Simulation summary

ZnAu2Sr [Pnma, No. 62] by DFT-r2SCAN => states at the Fermi level 0.42 per eV per atom
Zr4Pd2O [Fd-3m] by DFT-r2SCAN => volume 17.4 Å³ per atom; vs experiment: volume 17.24 Å³/atom (diffraction)
Pt2S3 [R-3m], holes by r2SCAN with spin–orbit coupling (remark: The undoped crystal's own electrons and holes change the coefficient by 10 μV/K or more up to 10²¹ per cm³ at 300 K, up to 10²¹ at 600 K and up to 10²¹ at 900 K, and the second set's often at heavier doping and lower temperature too. Those values hang on the overlap, and on giving electrons and holes the same relaxation time. r2SCAN can close a real gap. HSE06 gives these bands no gap) => Seebeck coefficient at 900 K (doping 1e+18 per cm³) 26 μV/K, Seebeck coefficient at 900 K (doping 1e+19 per cm³) 26 μV/K, Seebeck coefficient at 900 K (doping 1e+20 per cm³) 25 μV/K, Seebeck coefficient at 900 K (doping 1e+21 per cm³) 22 μV/K
BiBaNa [F-43m, No. 216] by PET-OMat-S (machine-learned potential) => lowest optical phonon at the zone centre (negative if imaginary) 89.03 cm⁻¹, mean lattice thermal conductivity at 300 K 1.238 W/(m K), mean lattice thermal conductivity at 300 K with a single isotope of each element 1.239 W/(m K)
HgAg2I4 [P-42m, No. 111], Ag-site Sr (Sr_Ag) by r2SCAN+rVV10 with HSE06 band edges => zero phonon line (hole capture at charge 0) 1.15 eV, relaxation energy (hole capture at charge 0) 0.34 eV, emission peak if radiative (hole capture at charge 0) 0.81 eV, emission width at 300 K (hole capture at charge 0) 0.31 eV
NbAlSrO5 (110) [C2/c, No. 15], Sr-terminated, with O beneath, from the bulk band edges by DFT-HSE06 => surface ionization energy 5.04 eV
BiAs [R3m] by DFT-HSE06 => calculated band gap 0.00 eV
Al2GaCo [P63cm, No. 185] by DFT-r2SCAN => magnetic moment 0.00 μB per atom
YRh4Sn3 [R-3m] by DFT-r2SCAN => plasma frequency 4.17 eV, rms Fermi velocity 5.38 ×10⁵ m/s, resistivity times mean free path 16.3 ×10⁻¹⁶ Ω m², lowest plasma frequency 3.18 eV, highest plasma frequency 4.58 eV, resistivity times mean free path along best axis 13.5 ×10⁻¹⁶ Ω m²
chalcopyrite AlCuSe2, interstitial H (H_i) by DFT-HSE06 => transition level above valence band (+1/-1) 0.92 eV, transition level below conduction band (+1/-1) 1.36 eV
Bi3Sn3Pd [I4mm, No. 107] by AM05 (remark: doubtful: it includes the strain energy of another functional's geometry) => formation energy -0.08 eV per atom
Sn2Pd8Hf [C2/m, No. 12] by DFT-r2SCAN => mean Bader charge (Hf) 1.86 e, mean Bader charge (Pd) -0.42 e, mean Bader charge (Sn) 0.76 e
Sn3Ti2S7Se3 [P3m1, No. 156] by SCAN+rVV10 => hole mass (harmonic mean over directions) 0.242 m_e
Au4Si5O12 [I-4, No. 82] by DFT-HSE06 => volume 26.9 Å³ per atom
CuCaP [P63/mmc, No. 194], Ca-site La (La_Ca) by r2SCAN with HSE06 band edges => unpaired electrons (charge +1) 0.00, unpaired electrons (charge 0) 1
Ta2Ni2Pt [P4/mbm] by DFT-r2SCAN => field gradient Vzz (Ta) 12.9 ×10²¹ V/m², quadrupole coupling size (Ta) 988 MHz, highest NQR line (Ta) 195 MHz, field gradient Vzz (Ni) 5.84 ×10²¹ V/m², field gradient's asymmetry (Ni) 0.10
Sn2ZnNa2S6 [Fdd2, No. 43] by DFT-HSE06 => formation energy -0.80 eV per atom
ZnRb2Cl4 [Pnma, No. 62] by r2SCAN+rVV10 => nearest neighbours (Zn–Cl) 2.25 Å, nearest neighbours (Rb–Cl) 3.25 Å
NiAuBa2Sb2 [P-6m2, No. 187] by DFT-HSE06 => formation energy -0.85 eV per atom
BrF2 [P1] by r2SCAN+rVV10 => volume 19.1 Å³ per atom
BiZn3Ba3 [P63/m, No. 176] by DFT-r2SCAN => volume 34.9 Å³ per atom
Sr2VS4 [Pnma] by DFT-r2SCAN => magnetisation 0.067 T, spin polarisation at Fermi level 100 %
Zn2O2F4 [C2/m, No. 12] by DFT-HSE06 => calculated band gap 4.65 eV
Sn2MoHfS8 [C2/m, No. 12], at 0.5 GPa by DFT-r2SCAN => longest distance from Hf to its first shell of neighbours 2.552 Å, change in volume -1.241 %
MoWO6 (111) [Amm2, No. 38] by DFT-r2SCAN => surface energy 0.56 J/m²
film of Ta (110) on TaN-terminated Ta2N (−12−11) (ε-Fe2N structure) by r2SCAN+rVV10 => work of separation 4.50 J/m², work of adhesion (at most twice the metal's surface energy) 4.50 J/m², contact angle 55 degrees, spacing 2.26 Å
PdCoSr [Imma, No. 74] by DFT-r2SCAN => density 7.26 g/cm³, energy above competing phases 278 meV/atom, cohesive energy 3.67 eV/atom, states at Fermi level 0.39 per eV per atom
CaAsP [Pm] by DFT-r2SCAN => bulk over shear modulus 1.54, longitudinal sound speed 5.28 km/s, transverse sound speed 3.11 km/s, mean sound speed 3.45 km/s, Debye temperature 368 K, minimum lattice thermal conductivity 0.82 W/(m K)
Pt7YGe2 [I4/mmm, No. 139] by PBEsol with the coupling to phonons => Sommerfeld coefficient γ 7.91 mJ/(mol K²)
ScSi3N5 [Pnma, No. 62] by DFT-r2SCAN => volume 11.1 Å³ per atom
NiTiGe [Pnma, No. 62], +2% uniaxial strain along [010], other dimensions held by MACE-MPA-0 (machine-learned potential) => lowest optical phonon at the zone centre (negative if imaginary) 83.11 cm⁻¹
VScMgO4 [C2/m, No. 12] by r2SCAN+U => mean Bader basin volume (Mg) 5.4 Å³, mean Bader basin volume (Sc) 8.1 Å³, mean Bader basin volume (V) 8.0 Å³, mean Bader basin volume (O) 14.4 Å³